DFT results

formula, symmetry, case, method, remark, result, measured
RbWMo₂S₃, Pm, -, r2SCAN+rVV10, -, ρ_calc 6.04 g/cm3; energy above the convex hull of competing phases 20 meV/atom; cohesive energy 5.22 eV atom⁻¹, -
MgO, Fm-3m, -, GW (G0W0 from PBE), -, computed electronic band gap 7.17 eV, band gap 7.8 eV
NaVWO₆, Cm, -, HSE06, -, computed minimum direct energy gap 4.49 eV, -
LiInW2O8, C2/c, -, r2SCAN, without LO-TO splitting, highest Γ-point phonon frequency 920 1/cm, -
GaBP₂, R3m, +4.5% uniaxial deformation along [11-20], PET-MAD-S 1.6 (machine-learned potential), -, volume 16.2 A^3/atom, -
Hg₅Te₂I₂, C2/m, -, rev-vdW-DF2, -, heat of formation -0.09 eV atom⁻¹, -
3R-NbS₂, -, -, r2SCAN+rVV10, -, magnetization M 0.00 Bohr magnetons per atom, -
CdMg₂N₂, P-3m1, -, PBEsol, -, ρ_calc 4.981 g/cm3; mean nearest-neighbour distance 2.180 Å; lattice parameter along the a axis 3.522 Å; c 5.867 Å; mean Cd-site bond distance (CN = 6) 2.571 Å, -
LiPd₂H, I4/mmm, -, r2SCAN, -, "ρph(300 K) along the best-conducting direction (r2SCAN) 4.25 micro-ohm cm; ratio of the largest to the smallest principal resistivity calculated with r2SCAN 1.13; phonon contribution to the resistivity at 77 K (Ziman formula, r2SCAN meta-GGA) 0.67 micro-ohm cm; temperature coefficient of resistivity (TCR) due to electron-phonon scattering at 300 K, calculated with r2SCAN 0.41 % per K; electron transport lifetime τtr at 300 K (Drude model, r2SCAN) 24.7 fs; Drude plasma frequency calculated with r2SCAN 6.70 eV", -
high-temperature clinoenstatite (MgSiO₃), -, -, r2SCAN, -, static dielectric constant κ 6.5, "MgSiO3 (phase not stated): static permittivity 6 (ceramic, at 1 MHz)"
AuAg₂Sb, P3m1, -, PBEsol, without LO-TO splitting, highest Γ-point phonon frequency 164 1/cm, -
NiCuAl, P3m1, -, r2SCAN, -, electronic density of states near the Fermi level (within about 0.2 eV) 0.511 states/eV per atom; average vF 5.190 10⁵ m/s; polycrystalline shear modulus in the Voigt-Reuss-Hill approximation 59.91 GPa; E_Hill 158.9 GPa; stiffness matrix element C11 239.1 GPa; stiffness matrix element C12 108.0 GPa, -
Li₁₄MgO₈, Imm2, -, r2SCAN, -, volume 8.5 A^3/atom, -
B1 TaC, -, +1.2% uniaxial deformation along [001], PBEsol, -, electrical resistivity at 300 K 15.8 micro-ohm cm, "unstrained TaC (fcc, Fm-3m): resistivity 30 μΩ cm (293 K)"
Sr₂MnTcO₆, I4/m, -, r2SCAN, -, magnetization M 0.01 Bohr magnetons per atom, -
Na₂SrTa₂O₇, I4/mmm, -, r2SCAN, -, volume 13.3 A^3/atom, -
Cs2Mn3S4, Ibam, -, PBE, -, volume 25.9 A^3/atom, volume 26.86 Å³/atom (diffraction)
NaFeO2, I-4, -, r2SCAN+U, -, computed electronic band gap 2.91 eV, -
rocksalt NaBr, -, at 1.5 GPa, PBEsol+D3(BJ), -, computed Eg^dir 4.409 eV, "NaBr (rock-salt, Fm-3m) at ambient pressure: band gap 7.5 eV (approximate)"
HfSi₂N₄, I-4, -, PBE, -, ρ_calc 5.72 g/cm3; energy above the convex hull of competing phases 180 meV/atom; cohesive energy 6.29 eV atom⁻¹, -
HoS₂, P2₁/c, -, PBE, -, incompressibility 83 GPa, -
BaAlSiH, P3m1, -, PBE0@PBE, -, computed electronic band gap 1.72 eV, -
NaMn₂₃O₄₈, Cmmm, -, r2SCAN+U, -, shear modulus μ 116 GPa; tensile modulus 297 GPa, -
SrF₂, Pnma, -, r2SCAN, -, ρ_calc 4.74 g/cm3; energy above the convex hull of competing phases 27 meV/atom; cohesive energy 5.40 eV atom⁻¹, "SrF2 (Fm-3m): cohesive energy 5.28 eV per atom (heats of formation); SrF2 (fluorite, Fm-3m): density 4.24 g/cm³"
rocksalt BaTe, Fm-3m, -, PBEsol, -, polycrystalline shear modulus in the Voigt-Reuss-Hill approximation 17.87 GPa; E_Hill 45.25 GPa; stiffness matrix element C11 78.72 GPa; stiffness matrix element C12 8.99 GPa; stiffness matrix element C44 11.03 GPa, -
Co4NiPt3B4, Amm2, -, PBEsol, -, maximum spin magnetic moment on a single atom 1.383 μ_B, -
hawleyite (CdS), -, (110)-plane biaxial strain: +1.5%, HSE06@PBE, -, computed Eg^dir 1.918 eV, "unstrained CdS (sphalerite, F-43m): band gap 2.42 eV (298 K)"
TlNbTeO5, Cc, -, DD-r2SCANH with spin-orbit coupling, -, computed electronic band gap 4.90 eV, -
LuIn₁₁P₁₂S₄₈, P2, spin-paired calculation, r2SCAN+rVV10, -, incompressibility 26 GPa, -
PdSc2RuTe2, P-4m2, -, HSE06, -, computed minimum direct energy gap 0.74 eV, -
Lu₂TaO₄(AsO₄), I-4, -, HSE06, -, computed minimum direct energy gap 6.19 eV, -
Mn₂VO₆, P2₁, -, r2SCAN+U, -, ρ_calc 4.99 g/cm3; energy above the convex hull of competing phases 20 meV/atom; D(EF) 0.01 per eV per atom, -